Simulation summary

[PBEsol+DMFT] CrNi5 [P4/mmm]: electronic heat capacity coefficient γ = 58.668 mJ/(mol K²)
[PBEsol+DMFT] PdO2F5 [P1], +1.2% strain applied along the [001] axis: electronic heat capacity coefficient γ = 37.768 mJ/(mol K²)
[PBEsol+DMFT] CoPt2Ni [P4/mmm]: electronic heat capacity coefficient γ = 59.88 mJ/(mol K²)
[PBEsol+DMFT] Sr3Ru2O7 [I4/mmm]: electronic heat capacity coefficient γ = 58.44 mJ/(mol K²); vs experiment: Sr3Ru2O7 (Ccce): Sommerfeld coefficient = 220 mJ/(mol K²) (specific heat)
[PBEsol+DMFT] Ni8Al [I4/mmm], at the lattice parameters of Cr8Al: electronic heat capacity coefficient γ = 85.905 mJ/(mol K²)
[PBEsol+DMFT] cubic perovskite BaMoO3 [Pm-3m]: electronic heat capacity coefficient γ = 8.295 mJ/(mol K²)
[PBEsol+DMFT] Cu6ZnO8 [Fm-3m], -1% strain applied along the [111] axis: electronic heat capacity coefficient γ = 48.80 mJ/(mol K²)
[PBEsol+DMFT] YCoGe [P63/mmc]: electronic heat capacity coefficient γ = 9.309 mJ/(mol K²); vs experiment: YCoGe (Pnma): Sommerfeld coefficient = 6.6 mJ/(mol K²) (below 10 K, from the specific heat, on a single crystal)
[PBEsol+DMFT] Ti2Ru2CoCuAl2 [P-4m2]: electronic heat capacity coefficient γ = 12.056 mJ/(mol K²)
[PBEsol+DMFT] WNi7 [P-6m2], +1.5% strain applied along the [1-100] axis: electronic heat capacity coefficient γ = 21.872 mJ/(mol K²)
[PBEsol+DMFT] Co3AgCu3 [Cm]: electronic heat capacity coefficient γ = 66.157 mJ/(mol K²)
[PBEsol+DMFT] Sc3CoCu2(101) [P4/mmm], d_slab = 9.0 Å: electronic heat capacity coefficient γ = 14.574 mJ/(mol K²)
[PBEsol+DMFT] orthorhombic RuB2: electronic heat capacity coefficient γ = 1.476 mJ/(mol K²); vs experiment: Sommerfeld coefficient = 1.65 mJ/(mol K²) (from 0.085 to 3 K, from the heat capacity, on a polycrystal)
[PBEsol+DMFT] LaYMn2Ru2P4 [C222]: electronic heat capacity coefficient γ = 15.55 mJ/(mol K²)
[PBEsol+DMFT] IrNi5 [P-62m], at 4 gigapascals: electronic heat capacity coefficient γ = 51.522 mJ/(mol K²)
[PBEsol+DMFT] AgP2VS6 [P2/c]: electronic heat capacity coefficient γ = 76.15 mJ/(mol K²)
[PBEsol+DMFT] LaPdNiZn [R3m]: electronic heat capacity coefficient γ = 5.628 mJ/(mol K²)
[PBEsol+DMFT] Zr4TiTaN6 [Amm2], -1% equibiaxial strain in (100): electronic heat capacity coefficient γ = 10.16 mJ/(mol K²)
[PBEsol+DMFT] Pt3Ni5 [Cmmm]: electronic heat capacity coefficient γ = 73.688 mJ/(mol K²)
[PBEsol+DMFT] Cr4N [Fdd2]: electronic heat capacity coefficient γ = 19.840 mJ/(mol K²)
[PBEsol+DMFT] PdAu3Sn6 [P3m1]: electronic heat capacity coefficient γ = 8.47 mJ/(mol K²)
[PBEsol+DMFT] Ni3Sn [P63/mmc]: electronic heat capacity coefficient γ = 7.036 mJ/(mol K²); vs experiment: Sommerfeld coefficient = 9 mJ/(mol K²) (from the heat capacity, on a polycrystal)
[PBEsol+DMFT] Sc8Co6GaGe [I4/mmm]: electronic heat capacity coefficient γ = 37.66 mJ/(mol K²)
[PBEsol+DMFT] SmTiGe [I4/mmm]: electronic heat capacity coefficient γ = 18.219 mJ/(mol K²)
[PBEsol+DMFT] MnB2 [Pmmn]: electronic heat capacity coefficient γ = 7.125 mJ/(mol K²); vs experiment: MnB2 (P6/mmm): Sommerfeld coefficient = 2.799 mJ/(mol K²)
[PBEsol+DMFT] Fe2Al [I4/mmm]: electronic heat capacity coefficient γ = 61.86 mJ/(mol K²)
[PBEsol+DMFT] SnCoGe [F-43m]: electronic heat capacity coefficient γ = 4.200 mJ/(mol K²)
[PBEsol+DMFT] NiPtAu2 [P2/m]: electronic heat capacity coefficient γ = 13.464 mJ/(mol K²)
[PBEsol+DMFT] Y2CoNi3Si4 [P-4m2], +1.5% equibiaxial strain in (100): electronic heat capacity coefficient γ = 22.04 mJ/(mol K²)
[PBEsol+DMFT] La2RhSe [P4/mmm]: electronic heat capacity coefficient γ = 7.612 mJ/(mol K²)
[PBEsol+DMFT] Ni3Co4Ga [P4/mmm]: electronic heat capacity coefficient γ = 108.00 mJ/(mol K²)
[PBEsol+DMFT] SrPdSb, (11-20) slab, roughly 9 angstroms thick, using the ordered phase's crystallographic axes: electronic heat capacity coefficient γ = 5.484 mJ/(mol K²)